Q: What does DFT-r2SCAN give for tetragonal SnCu₄Sr₂Ge₃ (space group P4̄m2, no. 115)?
A: The spectral width of the indefinite-permittivity range is 0.00 eV and the absorptive part ε2 of the interband dielectric function averaged from 800 to 2500 nm is 24.

Q: What does DFT-r2SCAN give for tetragonal AlMnPd₂ (space group P4/mmm, no. 123)?
A: The Pd 4d PDOS at EF (states/eV/Pd atom) is 0.24, the Mn 3d PDOS at EF (states/eV/Mn atom) is 0.27 and the Al 3p PDOS at EF (states/eV/Al atom) is 0.44.

Task: estimate the DFT-r2SCAN result for tetragonal GaAg₂La₃ (space group P4/mmm, no. 123).
Answer: crystal density 7.08 g/cm3

Task: estimate the DFT-r2SCAN result for PtNiF2 (space group R-3m).
Answer: unit cell dimension a 2.765 Å, c 27.30 Å, crystal density 8.042 g/cm3, mean distance to the closest neighbouring atom 2.163 Å and minimum atomic pair distance r_min 1.962 Å

Q: What does DFT-r2SCAN give for orthorhombic Ru₆Zr₅Sb (space group Immm, no. 71)?
A: The colour parameter L* is 76, the a* is 0.00, the CIELAB b* is 0.00 and the chroma C* is 0.00.

Q: What does r2SCAN+rVV10 give for Ge-Se-Si glass (36 at.% Se and 14 at.% Si, balance Ge) (remark: a learned potential made the glass)?
A: The harmonic lattice specific heat CV at 500 K is 0.352 J/g·K and the harmonic lattice specific heat CV at 600 K is 0.356 J/g·K.

Q: What does r2SCAN shifted to the HSE06 gap give for cubic Cs₄O₁₂Cl (space group Im3̄, no. 204)?
A: The long-wavelength refractive index is 1.93, the high-frequency dielectric constant ε∞ is 3.71, the real refractive index (589 nm) is 1.43, the E_onset (direct absorption, α = 1/μm) is 1.31 eV, the calculated onset–gap separation (E_onset − E_gap) is 0.00 eV and the E_onset (direct absorption, α = 10/μm) is 1.49 eV.

Q: What does DFT-r2SCAN give for orthorhombic MnW₅ (space group Cmmm, no. 65)?
A: The calculated band gap Eg is 0.00 eV.

Task: estimate the DFT-r2SCAN result for NbRh6Ir2 (space group C2/m).
Answer: imaginary part of the interband dielectric function at 3 eV 22 and imaginary part of the interband dielectric function at 5 eV 6.3

Q: What does DFT-r2SCAN give for NbWIrPt (space group Pmmm)?
A: The ρλ figure of merit along the worst transport axis is 9.85 ×10⁻¹⁶ Ω m².

Experiment gives Ca3N2 (α, anti-bixbyite, Ia-3) a band gap of 1.55 eV.
Q: What does DFT-r2SCAN give for beta-Ca₃N₂?
A: The calculated minimum direct band gap is 1.39 eV.

Task: estimate the DFT-r2SCAN result for trigonal Mo₂C (space group P3̄m1, no. 164).
Answer: elastic constant C11 497 GPa, elastic constant C12 138 GPa, elastic constant C13 198 GPa, elastic constant C33 495 GPa, elastic constant C44 135 GPa and elastic constant C14 -20.1 GPa

Task: estimate the DFT-r2SCAN result for the monoclinic Ba₂CuO₆H₆(010) surface (space group P2₁/c, no. 14) (H-terminated, with a half-occupied layer of O₄H₂ and BaH beneath, from the bulk band edges).
Answer: surface IP 4.05 eV

Q: What does DFT-r2SCAN give for cubic ZnNi₃N (space group Pm3̄m, no. 221)?
A: The elastic constant C11 is 371 GPa, the elastic constant C12 is 139 GPa and the elastic constant C44 is 57.1 GPa.

Q: What does DFT-HSE06 give for triclinic C₁₂H₈FN₃ (space group P1̄, no. 2)?
A: The calculated band gap Eg is 3.24 eV.

Experiment gives TaYBa2O6 (Fm-3m) a bulk modulus of 157 GPa (powder, synchrotron X-ray diffraction in a diamond anvil cell).
Task: estimate the DFT-r2SCAN result for cubic double perovskite TaYBa₂O₆.
Answer: elastic shear modulus 87.6 GPa, modulus of elasticity in tension 220 GPa, Poisson coefficient 0.26, crystal density 7.03 g/cm3, incompressibility K 151 GPa and universal anisotropy index A^U 0.23